DFT results

Compound & Symmetry & Case & Functional & Remark & Result & expt. \\
\hline
BaSrOTe & P4/nmm & hole-type charge carriers & r2SCAN + SOC & - & S at carrier concentration 1e+18 cm⁻³ and T = 300 K 603 μV K⁻¹; S at carrier concentration 1e+19 cm⁻³ and T = 300 K 407 μV K⁻¹; S at carrier concentration 1e+20 cm⁻³ and T = 300 K 228 μV K⁻¹; S at carrier concentration 1e+21 cm⁻³ and T = 300 K 83 μV K⁻¹ & - \\
Ba$_2$NBr & R$\bar{3}$m & hole-type charge carriers & r2SCAN + SOC & The undoped crystal's own electrons and holes change the coefficient by 10 μV/K or more up to 10¹⁸ per cm³ at 900 K, and the second set's often at heavier doping and lower temperature too. Those values hang on the gap, and on giving electrons and holes the same relaxation time. r2SCAN usually makes a gap too narrow. HSE06 gives these bands a gap of 1.90 eV & maximum PF/τ at 300 K 19 ×10¹⁰ W/(m K² s); maximum PF/τ at 600 K 30 ×10¹⁰ W/(m K² s); maximum PF/τ at 900 K 35 ×10¹⁰ W/(m K² s) & - \\
HfSe2 & C2/m & - & r2SCAN+D3(BJ) & - & volume per atom 26 Å³ per atom & - \\
R-3m NaInSe2(10-14) on I4mm Pb2ZrTiO6(110) [perovskite (100)] & - & - & r2SCAN+rVV10 & - & work of separation 1.05 J/m2; minimum distance across the interface d$_{min}$ 2.42 Å; interfacial dipole energy 0.10 eV & - \\
1T-TiTe2 & P-3m1 & - & r2SCAN+D3(BJ) & - & volume per atom 27 Å³ per atom & volume 26.76 Å³/atom (diffraction) \\
orthorhombic YInO$_3$ & - & - & DFT (r2SCAN) & - & rigidity modulus 63 GPa; Young modulus 169 GPa & - \\
rhombohedral MoS$_2$(0001)/cubic GaN(111)A & - & - & r2SCAN+rVV10 & - & work of separation 0.53 J/m2; minimum distance across the interface d$_{min}$ 1.61 Å; interfacial dipole energy 0.15 eV & - \\
RhPdZnSn & F$\bar{4}$3m & 119Sn Mössbauer parameters & DFT (r2SCAN) & - & Sn isomer shift relative to CaSnO$_3$ or SnO$_2$ 1.28 mm/s; tin quadrupole splitting Δ 0.00 mm/s & - \\
MgHg$_2$S$_3$ & Cmc2$_1$ & vacant Mg site & hybrid DFT (HSE06) & further charges may be stable & (+4/+2) charge transition level above the VBM 0.60 eV; (+4/+2) charge transition level below the CBM 1.15 eV; (+2/0) charge transition level above the VBM 0.94 eV; (+2/0) charge transition level below the CBM 0.81 eV; (0/-2) charge transition level above the VBM 1.15 eV; (0/-2) charge transition level below the CBM 0.60 eV & - \\
Zr$_2$MoGa & P4/mmm & - & DFT (r2SCAN) & - & average atomic basin volume of zirconium from Bader analysis 15.3 Å3; average atomic basin volume of molybdenum from Bader analysis 22.8 Å3; average atomic basin volume of gallium from Bader analysis 21.1 Å3 & - \\
Ca$_2$Fe$_2$Ni$_{15}$ & R$\bar{3}$m & - & DFT (r2SCAN) & - & DOS(E$_F$) 0.86 per eV per atom & - \\
Zr$_5$Pt$_3$(0001) slab & P6$_3$/mcm & terminated by a half-occupied layer of Zr, with Zr$_3$Pt$_3$ beneath & DFT (r2SCAN) & - & E$_{surf}$ 1.7 J/m2 & - \\